## Bi1 Cu1 Sn1 (R-3m)
HISS results
remark: doubtful: it relaxed to a cell whose proportions differ from the given one's by over 8%
calculated band gap: 0.00 eV

## La4SnPTe2 (P2/m)
MACE-MPA-0 (machine-learned potential) results
formation energy: -1.44 eV per atom

## BaSrIn (F-43m)
PET-MAD-S 1.6 (machine-learned potential) results
longitudinal speed of sound in a polycrystal: 2.750 km/s
transverse speed of sound in a polycrystal: 1.616 km/s
elastic Debye temperature: 145.8 K

## Co1 Ni3 Si4 Y2 (P-4m2)
r2SCAN results
bulk modulus: 147 GPa

## cubic Fe(110) on a cubic ZnSe(110) substrate
r2SCAN+rVV10 with HSE06 band edges results
remark: this method failed a lab check: a barrier's change between two metals on one substrate
electron barrier: 0.362 eV
hole barrier: 1.98 eV
lab value: Fe on ZnSe: Schottky barrier for electrons 1.11 eV (300 K, n-type; average where reported values spread)

## bismuth niobate (BiNbO4) (Cmc21)
PBEsol results
volume: 13.7 Å³ per atom
lab value: BiNbO4 (P-1): volume 13.55 Å³/atom (diffraction)

## Ag2 F5 Pd1 (C2/c)
SevenNet-l3i5+D3(BJ) (machine-learned potential) results
formation energy: -1.16 eV per atom

## C11H7Br2N5O6 (P-1)
r2SCAN+rVV10 results
electron mass (at 22° from [11−1]): 4.5 m_e
electron mass (at 6° from [1−11]): 11 m_e

## Ca3 Mo1 O6 (R3)
HSE06 results
calculated least direct gap: 4.17 eV

## Hg3CdTe4 (Pmn21), (110) surface, ending in HgTe over HgTe, HgTe and CdTe
r2SCAN+rVV10 results
surface energy: 0.23 J/m²

## cubic Rb2O(110)/hexagonal CdSe(10-10)
r2SCAN+rVV10 with HSE06 band edges results
valence offset (film less substrate): 0.701 eV
conduction offset (film less substrate): 1.99 eV

## Au1 C1 Sc3 (Imma)
r2SCAN results
resistivity times mean free path along worst axis: 32.9 ×10⁻¹⁶ Ω m²

## Al1 Ga1 Te3 (Cc)
HSE06 results
electronic permittivity: 8.18
refractive index: 2.86
birefringence: 0.099
reflectance below the gap: 0.232
electronic polarisability: 26.5 Å³ per formula unit

## Ga4 Ge2 La1 Rh1 (P4/mmm)
r2SCAN with the coupling to phonons results
Sommerfeld coefficient γ in r2SCAN, with any correction for spin-orbit coupling: 9.80 mJ/(mol K²)

## Fe28 Ga5 Te8 (P4/m)
r2SCAN results
volume: 17.9 Å³ per atom

## chalcopyrite silver aluminum sulfide, (001) biaxial strain, ε = +1.2%
DD-PBE0 results
calculated smallest direct gap: 3.231 eV
lab value: unstrained AgAlS2 (chalcopyrite, I-42d): band gap 3.13 eV